First-principles data

compound, space group, system, functional, remark, result, experiment
cubic antiperovskite Sr₃BiN, -, -, GW (G₀W₀@r²SCAN), -, calculated band gap E_g 1.09 eV, "band gap = 0.89 eV (powder, diffuse reflectance)"
Zr₆Bi₂P, P6̄2m, -, r²SCAN, -, electron–phonon mass-enhancement parameter λ 0.62; percentage of the electron-phonon coupling constant λ from the three lowest branches 21 %; superconducting T_c 2.8 K; anisotropic superconducting transition temperature 3.0 K; McMillan T_c 3.1 K; T_c^AD 3.2 K, -
Rb2Hg2PdCl8, C2/m, -, r²SCAN + SOC, "The holes are so heavy that they may hop rather than move in bands, which the calculation assumes", intrinsic Seebeck coefficient at 900 K with DOS scattering -1131 μV K⁻¹, -
ZrSi(001) contact on Si(111), -, -, r²SCAN, an idealized interface; this method failed its lab check, n-type SBH 0.17 eV; Schottky barrier height for holes 0.61 eV, -
ThPdIn, P6̄2m, -, r²SCAN, -, lattice vibrational free energy at 50 K 18 meV/atom; lattice vibrational free energy at 100 K 11 meV/atom; lattice vibrational free energy at 200 K -18 meV/atom; lattice vibrational free energy at 298 K -58 meV/atom; lattice vibrational free energy at 600 K -227 meV/atom; lattice vibrational free energy at 1000 K -511 meV/atom, -
Sn₂CdO₂Cl₂, C2/m, -, r²SCAN+rVV10, -, ΔH_f -1.39 eV per atom, -
Mg₃Sb₂, P3̄m1, "Sb self-interstitial, Δμ at the growth limit of lowest defect ΔH_f", r²SCAN+rVV10 with HSE06 band edges, -, defect formation energy with E_F halfway between the VBM and CBM 1.73 eV, -
La₄Zn₄InGa₃, Pm, -, HSE06, -, calculated band gap E_g 0.00 eV, -
chalcopyrite BeGeP₂, -, interstitial H, DD-RSH-CAM, -, (1+/1−) transition level above the valence band 1.38 eV; (1+/1−) transition level below the conduction band 0.31 eV, -
Ni4Rh4Zn, I4/mmm, -, r²SCAN, -, principal EFG component V_zz at the Ni site -1.04 ×10²¹ V/m²; asymmetry parameter η of the Ni EFG tensor 0.01; size of the Ni NMR quadrupolar coupling C_Q 4.08 MHz; highest nuclear quadrupole resonance frequency of nickel 2.04 MHz; principal EFG component V_zz at the Rh site 1.98 ×10²¹ V/m²; asymmetry parameter η of the Rh EFG tensor 0.29, -
TiSi₃₁C₃₂, P4̄3m, -, HSE06, -, ρ_calc 3.26 g/cm^3; E_compound − E_competing phases 40 meV/atom, -
BaGe₂O₅, Cmce, -, r²SCAN, -, Ge–O nearest-neighbor distance 1.73 Å; Ba–O nearest-neighbor distance 2.79 Å, -
C₁₈H₁₈SiSn, P1̄, -, HSE06, -, calculated band gap E_g 4.99 eV, -
As(0001)–PtSe₂ monolayer interface, -, -, r²SCAN+rVV10 with HSE06 band edges, "this method failed a lab check: a barrier's change between two contacts, against spectra", electron Schottky barrier 0.361 eV; hole Schottky barrier 1.38 eV, -
TiTa₂Nb, F4̄3m, -, r²SCAN, -, orbital-resolved DOS at E_F for Ti 3d (eV⁻¹ per Ti atom) 1.43; orbital-resolved DOS at E_F for Ta 5d (eV⁻¹ per Ta atom) 1.08; orbital-resolved DOS at E_F for Nb 4d (eV⁻¹ per Nb atom) 1.14, -
TaTiGe₂Si₂, C2, lattice parameters set to ZrTiGe₂Si₂ values, rSCAN, -, mean density of states in a window of roughly ±0.2 eV centred on E_F 0.329 states/eV per atom, -